DFT results

PBEsol+DMFT at 600 K, paramagnetic predicts that Ruddlesden-Popper FeSr2O4 (double counting: following, kelvin: 600) has an E_g (DMFT, paramagnetic) of 0.0 eV, a largest long-lived local moment along one axis in paramagnetic DMFT of 3.8 μ_B and a largest DMFT instantaneous on-site magnetic moment (z component) of 3.93 μ_B.
DFT-r2SCAN predicts that cubic BAs (F-43m) has a calculated band gap of 1.38 eV. In the lab, it shows a band gap of 1.83 eV (zincblende, single crystal, UV-Vis transmission).
r²SCAN+rVV10 predicts that Zr2HS3Br3 (Cm) has a crystallographic density D_x of 3.78 g/cc, a decomposition energy ΔE_d (compound minus competing phases) of 44 meV per atom and a cohesive energy of the solid of 4.50 eV per atom.
DFT-HSE06 predicts that antifluorite Be2C has a calculated minimum direct energy gap of 5.17 eV and a crystallographic density D_x of 2.50 g/cc. In experiments on it, the density is 2.44 g/cm³ (X-ray).
WC gives tetragonal WO3 (P4/nmm) ((001) plane strained biaxially by -1.6%) a lowest ω_opt(Γ) (< 0 if imaginary) of -126.3 cm⁻¹.
DFT-r2SCAN predicts that cubic Ta2Sr2O7 (Fd-3m) has a cell volume per atom of 13.7 Å3/atom. Experimentally, Ta2Sr2O7 (Cmc21) has a volume of 13.84 Å³/atom (diffraction).
DFT-PBE predicts that trigonal MgPu2B2 (P-3m1) has a maximum local moment m_max of 4.85 μ_B, a magnetization of 0.00 T, an absolute DOS spin polarization at E_F of 0.0 % and an energy advantage of parallel spin alignment over the best alternative arrangement of -165 meV per magnetic atom.
VASP (HSE06 on PBE+U geometries) gives Ca in 250 nm of Ga21In15N36, doped to 3e16 cm⁻³ a trap energy E_T − E_V of 0.4753 eV, an open-circuit voltage of 1.49 V and a log10 of the dark current density of -25.6 A/cm².